- CdO (P63mc): r²SCAN + spin-orbit coupling (remark: The undoped crystal's own electrons and holes change the coefficient by 10 μV/K or more up to 10¹⁹ per cm³ at 300 K, up to 10²⁰ at 600 K and up to 10²⁰ at 900 K, and the second set's often at heavier doping and lower temperature too. Those values, of which some even have their sign reversed, hang on the gap, and on giving electrons and holes the same relaxation time. r2SCAN usually makes a gap too narrow) undoped carriers of each sign (300 K) 6.2e+17 per cm³, undoped carriers of each sign (600 K) 5.3e+18 per cm³, undoped carriers of each sign (900 K) 1.6e+19 per cm³
- Mg2AlGa3O8 (R-3m): HSE06 calculated band gap 5.4 eV
- TbPt2Ge2 (P4/nmm, No. 129): r2SCAN interband ε2 (0.5 eV) 49, interband ε2 (0.75 eV) 35, interband ε2 (1 eV) 29, interband ε2 (1.25 eV) 22, interband ε2 (1.5 eV) 19, interband ε2 (2 eV) 13
- BaCdGe (P63/mmc, No. 194): r²SCAN + spin-orbit coupling (remark: The undoped crystal's own electrons and holes change the coefficient by 10 μV/K or more up to 10²⁰ per cm³ at 300 K, up to 10²⁰ at 600 K and up to 10²⁰ at 900 K, and the second set's often at heavier doping and lower temperature too. Those values, of which some even have their sign reversed, hang on the overlap, and on giving electrons and holes the same relaxation time. r2SCAN can close a real gap. HSE06 gives these bands no gap) undoped Seebeck coefficient with scattering by density of states (300 K) 51 μV/K, undoped Seebeck coefficient with scattering by density of states (600 K) 69 μV/K, undoped Seebeck coefficient with scattering by density of states (900 K) 61 μV/K
- SrRu2S5 (P21): r2SCAN formation energy -0.9 eV/atom
- zinc tin phosphide (P-4m2, No. 115), +1.6% biaxial strain in the (001) plane: PET-MAD-S 1.6 (machine-learned potential) mean lattice thermal conductivity at 300 K 39.80 W/(m K), lattice thermal conductivity across the c axis at 300 K 42.19 W/(m K), lattice thermal conductivity along the c axis at 300 K 35.00 W/(m K), mean lattice thermal conductivity at 300 K with a single isotope of each element 47.15 W/(m K); vs experimental value: unstrained ZnSnP2 (I-42d): thermal conductivity = 4.2 W/(m K) (polycrystal, 300 K, flash thermal diffusivity)
- LiPa3U3S8 (R-3m, No. 166): r2SCAN magnetisation 0.091 T
- Li2PrTbO2Se2 (P4mm, No. 99): r2SCAN (remark: 4f levels left out) energy above hull 15 meV/atom, density 5.86 g/cm³
- Bi2Se2IBr (Pm): r²SCAN+D3(BJ) lattice constant a 6.577 Å, lattice constant b 4.185 Å, lattice constant c 7.419 Å, density 6.366 g/cm³, mean distance to the nearest neighbour 2.922 Å, mean distance from I to its 3 nearest neighbours 3.255 Å
- KGaF4 (Pnma): r2SCAN energy above hull 0.0 meV/atom, cohesive energy 4.23 eV/atom, density 3.53 g/cm³
- Mn2Pd8Zn (C2/m, No. 12): r²SCAN + spin-orbit coupling magnetic anisotropy constant 0.13 MJ/m³, magnetic anisotropy energy 0.064 meV per magnetic atom
- Na2NiS2(011) surface (Cmc21, No. 36), no spin: r²SCAN+rVV10 (remark: may be polar) surface energy 0.7 J/m2